Computed values

BaGa2SiTe6 in P1 by HSEsol → V/N 32.7 Å3/atom
orthorhombic K2VAs2 in No. 72 by r²SCAN → V/N 30.0 Å3/atom
MgCdS2 in P-4m2, +2% biaxial strain in the (001) plane by GGA-PBEsol (remark: without LO-TO splitting) → top zone-centre optical mode 339 cm^-1
orthorhombic GaAlAs2(110) in No. 31, 10.8 Å film by GGA-PBEsol → calculated minimum vertical band gap 0.993 eV
rock-salt ZrN by r²SCAN → V/N 12.1 Å3/atom [experimental value: volume = 11.99 Å³/atom (diffraction)]
tetragonal Sc3TaOs2Cu in No. 107 by r²SCAN → V/N 17.9 Å3/atom
tetragonal SrCa2 in No. 139 by r²SCAN → E_f 0.02 eV/atom
monoclinic Al3As2Sb in No. 8, tellurium substitutional on antimony, 1 in 5 by GGA-PBEsol → length of lattice vector a 7.134 Å, unit-cell parameter b 12.38 Å, c-axis lattice parameter 4.138 Å, average distance from the dopant site to its 4 nearest neighbors 2.727 Å, volume change per atom -0.153 %
marcasite-type OsN2 by r²SCAN → E_f 0.45 eV/atom
MgGeO3 ilmenite, at 8 GPa by GGA-PBEsol → hole conductivity effective mass (directional harmonic mean) 1.959 m0, G_Hill 110.4 GPa, E_Hill 282.6 GPa, single-crystal elastic constant C11 402.8 GPa, single-crystal elastic constant C12 168.2 GPa
zinc-blende ZnSe in No. 216 by PET-OMat-S (machine-learned potential) → lattice thermal conductivity at 300 K, averaged over x, y and z 15.86 W/mK, average lattice thermal conductivity of the isotopically pure crystal at 300 K 16.70 W/mK [experimental value: thermal conductivity = 18 W/(m K) (cubic, single crystal)]
NaPb2SbTe4 in Cmmm by r²SCAN, of the electrons alone → linear birefringence 0.402, refractive index (RI) 4.273
Hf(CN2)2 in C2/c by r²SCAN → V/N 16.3 Å3/atom
tetragonal LuPaO4 in No. 123 by r²SCAN → D_calc 10.34 g/cc, E_coh 7.62 eV/atom
rhombohedral AlBAs2 in No. 160, -1.5% biaxial strain in the (0001) plane by GGA-PBEsol → V/N 17.7 Å3/atom
rhombohedral RbSc(CO3)2 in No. 148 by r²SCAN → D_calc 3.06 g/cc, E_coh 5.97 eV/atom
Cu2MnO4 in Cmmm by r²SCAN → highest magnetic moment on any atom 2.55 μB, magnetization 0.16 T, modulus of the electron spin polarization P(E_F) 84 %, FM stabilisation energy against the most favourable competing order 4 meV per magnetic atom
Be2SiS4 in I-42m by r²SCAN → E_f -0.98 eV/atom
Ba(SCN)2 in C2/c, gap: HSE06, wavelength: 589, thickness: 500 by an independent-particle absorption spectrum (r²SCAN, shifted to HSE06's gap) → calculated offset of the absorption edge above E_g 0.30 eV, polarization-dependent absorption edge shift 0.32 eV, optical absorption coefficient α at 589 nm 0.00 per μm, theoretical maximum solar cell efficiency for a film 500 nm thick 0.0 %, optical constant n at 589 nm 1.95, double refraction for 589 nm light 0.701
Be2UO5 in R-3m by r²SCAN+rVV10 → compression modulus 85 GPa
wurtzite ZnS in No. 186, -2% biaxial strain in the (11-20) plane by HSE06@PBE → calculated band gap E_g 3.56 eV [experimental value: unstrained ZnS (2H, P63mc): band gap = 3.91 eV (2 K, gap at Gamma)]
rhombohedral GaAlN2 in No. 160 by PBEsol on HSE06 bands + SOC → hole drift mobility μ_p (⊥ c, T = 300 K) 83.22 cm²/Vs, c-axis hole mobility at 300 K 16.11 cm²/Vs, longitudinal hole mobility μ_h (along the stress, T = 300 K) 83.22 cm²/Vs, average μ_h normal to the stress axis at 300 K 49.67 cm²/Vs [experimental value: Al0.5Ga0.5N (alloy, wurtzite, P63mc): hole mobility = 2.7 cm²/(V s) (film, 2.2e+17 carriers per cm³, p-type, Mg-doped, on AlN/sapphire template)]
monoclinic Na2YInO4 in No. 12 by the Bethe-Salpeter equation (on r²SCAN's bands) → S_1 exciton binding energy (BSE) 0.415 eV
CsFeCl4 in P21/c by r²SCAN+U+rVV10 → calculated band gap E_g 2.07 eV
rhombohedral RbNaBr2 in No. 166 by a fit to the RPA's screening (on r²SCAN's bands) → inverse range of the dielectric screening 1.17 Å⁻¹
tetragonal Sc2Mg7Ti2Ni3 in No. 123 by GGA-PBE → V/N 19.3 Å3/atom
Na3VSe3S in R3c by r²SCAN+rVV10 → D_calc 3.42 g/cc, E_hull (compound itself excluded from the hull) 3 meV atom⁻¹, E_coh 3.56 eV/atom
RbFe(SeO3)(SeO4) in R-3m by r²SCAN+U → D_calc 3.90 g/cc, E_hull (compound itself excluded from the hull) 0 meV atom⁻¹
CuAlO2 with Mg impurities at 10^19.3 cm⁻³, obtained under growth conditions of T = 1060 °C, anion share 1 and Cu share 0 by VASP (PBEsol) (remark: a lower limit) → log₁₀ solid solubility (cm⁻³) 21.50
KI in Pm-3m by r²SCAN+rVV10 → E_f -1.65 eV/atom [experimental value: KI (Fm-3m): formation enthalpy = -330 kJ/mol (298 K, thermochemical table)]
cubic Li4Mg3ZnAs4 in No. 215 by GGA-PBEsol → D_calc 3.425 g/cc, average nearest-neighbor distance ⟨d_NN⟩ 2.619 Å, length of lattice vector a 6.090 Å, mean separation ⟨d⟩ between zinc and its 4 closest neighbors 2.581 Å, mean separation ⟨d⟩ between magnesium and its 4 closest neighbors 2.656 Å
tetragonal CsCo2AsTe in No. 107 by r²SCAN → E_f -0.33 eV/atom